First-principles data

HSE06 predicts that HgZr2Br4 (space group C2/m, #12) has a computed direct band gap of 1.01 eV, a computed E_gap with SO coupling of 0.99 eV and a computed direct band gap with SOC of 1.01 eV.
In the lab, TiO2 (anatase, I41/amd) shows a smallest direct gap of 3.98 eV (experiment quoted from earlier work). In the lab, TiO2 (rutile, P42/mnm) shows a density of 4.25 g/cm³ (synthetic). HSE06+D3 predicts that OI-TiO2 has a computed direct band gap of 3.90 eV, a volumetric mass density of 4.95 g cm⁻³ and an energy above the convex hull of competing phases of 63 meV per atom.
HSE06 gives BaCaCuS3 (space group C2/m, #12) a computed direct band gap of 0.86 eV.
HSE06 predicts that Rb2O2 (space group Cmce, #64) has a computed direct band gap of 3.65 eV and a computed E_gap with SO coupling of 3.65 eV.
HSE06 predicts that (NO)(PF6) (space group R3, #146) has a computed direct band gap of 4.32 eV.
HSE06 gives Cu5PS4Cl2 (space group Amm2) a computed direct band gap of 2.67 eV and a computed E_gap with SO coupling of 2.60 eV.
HSE06 predicts that MgNiO3 (space group R-3, #148) has a computed direct band gap of 3.20 eV.
HSE06 gives Cs(UO2)2(C2O4)2(OH)·H2O (space group P21/m, #11) a computed direct band gap of 4.28 eV, a computed E_gap with SO coupling of 3.99 eV and a computed direct band gap with SOC of 3.99 eV.
r2SCAN predicts that K2TlPdF6 (space group C2/m, #12) has a computed direct band gap of 0.91 eV and a computed E_gap with SO coupling of 0.75 eV.
HSE06 predicts that Ba2SrRuO6 (space group I4/m, #87) has a computed direct band gap of 0.60 eV.
When SrY2S4 (Pnma) is measured, the band gap is 3.1 eV (orthorhombic). HSE06 gives SrY2S4 (space group Pnma) a computed direct band gap of 2.71 eV.
HSE06 predicts that AgCuCdSiSe4 (space group I-4, #82) has a computed direct band gap of 1.72 eV and a computed E_gap with SO coupling of 1.67 eV.
B3LYP predicts that LiBa4Ta3O12 (space group P63mc, #186) has a computed direct band gap of 5.03 eV.
r2SCAN predicts that RbBe2RhF8 (space group R-3m) has a computed direct band gap of 2.61 eV.
HSE06 gives KRaEuWO6 (space group F-43m) a computed direct band gap of 3.36 eV.
r2SCAN+U+rVV10 gives Rb3Mn2I2Br5 (space group I4/mmm, #139) a computed direct band gap of 3.72 eV and a computed E_gap with SO coupling of 3.45 eV.
HSE06 gives V2Co2GaSb (space group I-42d, #122) a computed direct band gap of 1.36 eV, a computed E_gap with SO coupling of 1.33 eV and a computed direct band gap with SOC of 1.33 eV.
HSE06 gives PbZrF8 (space group I-4m2, #119) a computed direct band gap of 4.49 eV.
HSE06 gives La2TeF4 (space group R-3m) a computed direct band gap of 3.22 eV, a computed E_gap with SO coupling of 2.94 eV and a computed direct band gap with SOC of 2.94 eV.
HSE06 gives MnBrCl2 (space group C2/m, #12) a computed direct band gap of 1.99 eV.
HSE06 predicts that Y3U2O10 (space group C2/m) has a computed direct band gap of 1.79 eV and a computed E_gap with SO coupling of 1.59 eV.
HSEsol gives CuGa3Sb2Te2 (space group P-4m2, #115) a computed direct band gap of 0.68 eV, a computed E_gap with SO coupling of 0.44 eV, a volumetric mass density of 5.85 g cm⁻³ and an energy above the convex hull of competing phases of 9 meV per atom.
HSE06 predicts that Ca2Ti6O11N2 (space group Cm, #8) has a computed direct band gap of 3.48 eV and a computed E_gap with SO coupling of 3.37 eV.
HSE06 gives Mg2VBr6 (space group C2/m) a computed direct band gap of 4.38 eV.
HSE06 predicts that KGaAl2Br8 (space group R-3, #148) has a computed direct band gap of 4.78 eV and a computed E_gap with SO coupling of 4.60 eV.
r2SCAN gives Ce6CrSi2S14 (space group P1) a computed direct band gap of 0.44 eV.
HSE06 predicts that HgAsP (space group R3m, #160) has a computed direct band gap of 1.57 eV, a computed E_gap with SO coupling of 0.79 eV and a computed direct band gap with SOC of 1.49 eV.
Measurements on SrGeOSe2 (P212121) find a band gap of 3.16 eV (UV-vis diffuse reflectance). r2SCAN gives SrGeOSe2 (space group P212121, #19) a computed direct band gap of 2.91 eV.
HSE06 gives In(NH3)3Cl3 (space group P-1, #2) a computed direct band gap of 5.51 eV and a computed E_gap with SO coupling of 5.49 eV.
HSE06 gives KGdMgSe3 (space group Cmcm) a computed direct band gap of 3.34 eV.
HSE06 gives CaPbBi4Nb4O18 (space group Cm) a computed direct band gap of 4.04 eV, a computed E_gap with SO coupling of 3.27 eV, a volumetric mass density of 7.45 g cm⁻³ and an energy above the convex hull of competing phases of -2 meV per atom.
r2SCAN predicts that Cs4RbF6 (space group R-3c) has a computed direct band gap of 0.06 eV.